DFT results

Formula; Space group; System; Method; Volume in PBE [Å³ per atom]; Formation energy in PBE [eV per atom]; lab value
BaSrZr2O6; Imm2, #44; compare: mixture; GGA-PBE; 14.63; -3.274; -
ScF3; Pm-3m; compare: structure; GGA-PBE; 16.77; -3.966; volume = 16.15 Å³/atom (300 K, diffraction), formation enthalpy = -389.4 kcal/mol, or -4.222 eV/atom (298 K)
ThNiSn; F-43m, #216; compare: elements; GGA-PBE; 23.81; -0.687; volume = 23.35 Å³/atom (diffraction)
TaIrSi; F-43m, #216; compare: structure; GGA-PBE; 17.54; -0.725; TaIrSi (Pnma): volume = 14.64 Å³/atom (diffraction)
ThRu3Si2; P6/mmm; compare: mixture; GGA-PBE; 16.57; -0.730; -